Ag1 Nb1 O6 U1 (P-31c)
functional: r2SCAN
electrons per atom (filled shells, Nb 4d): 2.5
band centre from the valence band top (filled shells, Nb 4d): -4.40 eV
electrons per atom (filled shells, O 2p): 4.6
band centre from the valence band top (filled shells, O 2p): -3.24 eV

Cu3 La1 P2 (C2/m)
functional: r2SCAN
interband ε2 (0.5 eV): 19
interband ε2 (0.75 eV): 20
interband ε2 (1 eV): 22
interband ε2 (1.25 eV): 18
interband ε2 (1.5 eV): 15
interband ε2 (2 eV): 17

kagome KV3Sb5
functional: r²SCAN+rVV10
permittivity at 633 nm (ε1): 7.8
permittivity at 633 nm (ε2): 13

Ba3 Ce4 O9 (R3)
functional: r2SCAN
remark: doubtful: it includes the strain energy of another functional's geometry
formation energy: -3.35 eV/atom

Au2 In2 Ni1 Pd1 Zr2 (P-4m2)
functional: r2SCAN
interband ε2 (0.5 eV): 21
interband ε2 (0.75 eV): 29
interband ε2 (1 eV): 27
interband ε2 (1.25 eV): 22
interband ε2 (1.5 eV): 18
interband ε2 (2 eV): 13

Nb2 S11 Tl4 (P-1)
functional: HSE06, corrected for spin-orbit coupling
theoretical band gap: 2.04 eV

Hg1 S1 Se4 Zn4 (R3m), point defect As(Se) (site 1 of 4), on 1 of 12 sublattice sites
functional: PBEsol
substitution energy: 1.80 eV

Ba24 Mo1 O36 Zr5 (P-3), (120) surface
functional: r2SCAN
surface energy: 0.65 J/m2

Cl6 K1 Li2 U1 (C2/c)
functional: r²SCAN+U
quadrupole coupling size (Li): 0.023 MHz
highest NQR line (Li): 0.012 MHz

Fe1 Ge2 Ni5 (I41/amd)
functional: r2SCAN
largest atomic moment: 2.94 μB
magnetisation: 0.46 T
size of the spin polarisation at Fermi level: 23 %
lead of parallel spins over the best other order: 5 meV per magnetic atom

Tl2HBr3 (C2/c)
functional: HSE06
theoretical least direct gap: 3.31 eV
theoretical band gap with spin-orbit coupling: 3.05 eV
theoretical least direct gap with spin-orbit coupling: 3.05 eV

Dy2O2(SO4) (C2/c)
functional: r2SCAN
formation energy: -2.98 eV/atom

Cd0.625Ti0.375S (P63mc), randomly substituted solid solution
functional: r²SCAN+rVV10
remark: The cell didn't keep the structure that is given, since its atoms moved up to 1.2 Å from their sites, so its values are those of a distorted form
formation energy: -0.89 eV/atom

Mn1 O6 Se2 Sr1 (P21/c)
functional: r²SCAN+U
volume: 15.9 Å³/atom
experimental value: volume = 15.74 Å³/atom (298 K, diffraction)

Ag1 Ba6 Zn5 (Cmmm)
functional: r2SCAN
shear modulus: 14.6 GPa
Young's modulus: 36.2 GPa
Poisson ratio: 0.24
density: 5.13 g/cm³
hydrostatic bulk modulus: 23.3 GPa
universal anisotropy index: 0.11

ordered Mg0.5Zn0.5Mn (Fm-3m), (110) surface
functional: r2SCAN
surface energy: 1.27 J/m2

zinc-blende ZnTe (100) on top of cubic CdS (100), lattice match 2
functional: r²SCAN+rVV10 with HSE06 band edges
remark: this method missed its lab check
conduction offset (film less substrate): 1.27 eV

Zn2GaAsO6 (C2/c)
functional: r2SCAN
strongest infrared line: 535 cm-1
strongest infrared line's intensity: 1073 km/mol
total infrared intensity: 6376 km/mol
highest polar longitudinal frequency: 781 cm-1

Au1 Fr1 O2 (Cmcm)
functional: r²SCAN+rVV10
field gradient Vzz (Fr): 10.5 ×10²¹ V/m²
field gradient's asymmetry (Fr): 0.01
field gradient Vzz (O): -14.2 ×10²¹ V/m²
field gradient's asymmetry (O): 0.36
quadrupole coupling size (O): 8.78 MHz
highest NQR line (O): 2.57 MHz

Mg1 O4 Sc2 (Fd-3m), evaluated at temperature T = 300 K
functional: r2SCAN
frequency below which heat is carried in 100 nm grains (50%): 123 cm-1
frequency below which heat is carried in 100 nm grains (90%): 326 cm-1

Ba2GaO3 (P-1)
functional: r2SCAN
formation energy: -2.53 eV/atom

Ag2 Cs3 I7 (I4/mmm)
functional: r²SCAN+rVV10
mean Bader basin volume (Cs): 39.9 Å³
mean Bader basin volume (Ag): 18.7 Å³
mean Bader basin volume (I): 47.1 Å³

ordered KTe0.5Se1.5 (P21/c)
functional: r²SCAN+rVV10
formation energy: -0.83 eV/atom

Ba1 Co3 La2 O9 (P-3)
functional: HSE06
theoretical gap of one spin: 3.00 eV

Ga1 P1, S(P)-S(P) associate
functional: r2SCAN
remark: the host may rearrange around S_P–S_P(0)
metastable transition level above valence band (+1/0): 1.14 eV

Ag2 O4 Rb1 V1 (I-42m)
functional: r2SCAN
formation energy: -1.63 eV/atom

CuIn3Sb2Te2 (P-4m2), at 300 K
functional: r²SCAN+rVV10
lattice thermal conductivity within one 100 nm grain (a): 3.7 W/(m K)
lattice thermal conductivity within one 100 nm grain (b): 3.7 W/(m K)
lattice thermal conductivity within one 100 nm grain (c): 2.3 W/(m K)

Ba2 O3 Sr1 (Immm)
functional: the learned potential PET-MAD, at its own relaxed structure and not DFT's
volume in a learned potential, at its own relaxed structure: 19.87 Å³ per atom
formation energy in a learned potential, at its own relaxed structures: -2.842 eV per atom
energy above rivals in a learned potential, at its own relaxed structures: 18 meV per atom

RbPbTbCl6 (P-31c)
functional: r²SCAN+rVV10 shifted to the HSE06 gap
refractive index at long wavelengths: 1.75
electronic permittivity: 3.05
refractive index at 589 nm: 1.78
birefringence at long wavelengths: 0.045
birefringence at 589 nm: 0.051
Abbe number: 29

Al1 Ru4 Si1 Ta1 Ti1 (P4/mmm)
functional: HSE06
formation energy: -1.08 eV/atom

Br5 K1 Mg1 Zn1 (C2/c)
functional: r²SCAN+rVV10
formation energy: -1.50 eV/atom

Li2 Mg1 Si1 Te4 (I-42m), +2% [100] uniaxial strain
functional: MACE-MPA-0 (machine-learned potential)
volume: 31.0 Å³/atom